Calculated properties

1. CsPHSe<sub>3</sub> (space group C2/m): HSE06 calculated smallest direct gap 2.11 eV, calculated fundamental gap including spin–orbit effects 2.11 eV
2. AlGaO<sub>3</sub> (space group R-3): HSE06 calculated smallest direct gap 6.17 eV, calculated fundamental gap including spin–orbit effects 6.04 eV [expt.: AlGaO3 (alloy, R-3c): band gap = 6.45 eV (film, XPS energy-loss onset)]
3. TaBa<sub>2</sub>F<sub>9</sub> (space group P-62m): r2SCAN calculated smallest direct gap 5.91 eV
4. CdAg<sub>2</sub>SiSeS<sub>3</sub> (space group Pc): HSE06 calculated smallest direct gap 2.40 eV
5. Tl2FeSnF6 (space group Pmmn): HSE06 calculated smallest direct gap 2.30 eV, calculated fundamental gap including spin–orbit effects 2.15 eV
6. NbCuO<sub>3</sub>F (space group P-1): HSE06 calculated smallest direct gap 4.20 eV
7. VBaSi<sub>2</sub>O<sub>7</sub> (space group Cmcm): HSE06 calculated smallest direct gap 4.53 eV
8. C<sub>10</sub>H<sub>6</sub>Cd<sub>2</sub>Cl<sub>4</sub>CuN<sub>4</sub>O<sub>4</sub> (space group C2/c): HSE06 calculated smallest direct gap 3.28 eV
9. C<sub>6</sub>H<sub>26</sub>N<sub>4</sub>O<sub>10</sub>S<sub>2</sub> (space group P-1): HSE06 calculated smallest direct gap 7.51 eV, calculated fundamental gap including spin–orbit effects 7.46 eV
10. VNaK<sub>2</sub>I<sub>6</sub> (space group R-3): HSE06 calculated smallest direct gap 1.79 eV, calculated fundamental gap including spin–orbit effects 1.58 eV
11. V<sub>2</sub>AgO<sub>6</sub> (space group P-1): HSE06 calculated smallest direct gap 2.56 eV, mass density 4.03 g/cc, energy relative to competing phases 53 meV atom⁻¹
12. GaCdAgTe<sub>3</sub> (space group C222): HSE06 calculated smallest direct gap 0.94 eV
13. BiAg<sub>3</sub>Y<sub>2</sub>Se<sub>6</sub> (space group C2/m): HSE06 calculated smallest direct gap 1.89 eV, calculated fundamental gap including spin–orbit effects 1.22 eV, calculated minimum direct band gap with spin-orbit coupling 1.53 eV
14. C<sub>10</sub>H<sub>8</sub>N<sub>6</sub> (space group P2<sub>1</sub>): HSE06 calculated smallest direct gap 4.30 eV, calculated fundamental gap including spin–orbit effects 3.93 eV
15. ScGdH<sub>2</sub>Cl<sub>4</sub> (space group P-6m2): HSE06 calculated smallest direct gap 4.21 eV
16. YTlFr<sub>2</sub>Cl<sub>6</sub> (space group Fm-3m): HSE06 calculated smallest direct gap 5.04 eV, calculated fundamental gap including spin–orbit effects 4.77 eV, calculated minimum direct band gap with spin-orbit coupling 4.77 eV
17. CsGeB<sub>3</sub>O<sub>7</sub> (space group Pna2<sub>1</sub>): LDA calculated smallest direct gap 4.88 eV [expt.: band gap = 5.76 eV]
18. RhBiF<sub>6</sub> (space group R-3): HSE06 calculated smallest direct gap 4.09 eV, calculated fundamental gap including spin–orbit effects 3.42 eV, calculated minimum direct band gap with spin-orbit coupling 3.81 eV
19. Hg2SnBr2 (space group R-3m): HSE06 calculated smallest direct gap 1.36 eV, calculated fundamental gap including spin–orbit effects 1.30 eV, calculated minimum direct band gap with spin-orbit coupling 1.30 eV
20. HgBF<sub>4</sub>Cl (space group C2/m): r2SCAN+rVV10 calculated smallest direct gap 3.03 eV, calculated fundamental gap including spin–orbit effects 2.88 eV
21. Sr<sub>3</sub>TeSe<sub>2</sub> (space group Immm): HSE06 calculated smallest direct gap 3.11 eV, calculated fundamental gap including spin–orbit effects 2.49 eV, calculated minimum direct band gap with spin-orbit coupling 2.94 eV
22. SiO<sub>2</sub> (space group Pnma): r2SCAN calculated smallest direct gap 6.98 eV [expt.: SiO2 (P42/mnm): optical gap = 8.75 eV (single crystal, 290 K, optical absorption threshold)]
23. SrB<sub>2</sub>F<sub>8</sub> (space group P-3m1): HSE06 calculated smallest direct gap 10.30 eV, calculated fundamental gap including spin–orbit effects 10.20 eV
24. InN (space group P6<sub>3</sub>/mmc): r2SCAN calculated smallest direct gap 0.42 eV [expt.: InN (P63mc): band gap = 0.69 eV]